| Crystal | Symmetry | System | Functional | Calculated electronic gap of the paramagnetic phase from dynamical mean-field theory applied to the frontier bands [eV] | Long-time local moment m_z (frontier-band DMFT, PM phase) [μB] | Instantaneous m_loc along one axis (DMFT, frontier bands) [μB] | experiment |
|---|---|---|---|---|---|---|---|
| TiOCl | No. 59 | kelvin: 600 | PBEsol+DMFT on the frontier bands at 600 K, paramagnetic | 2.4 | 1 | 1 | TiOCl (orthorhombic FeOCl type, Pmmn): band gap = 2.0 eV (optical spectroscopy) |
| YCrO₄ | No. 88 | bands: r2scan, kelvin: 600 | r2SCAN+DMFT on the frontier bands at 600 K, paramagnetic | 2.3 | 1 | 1 | - |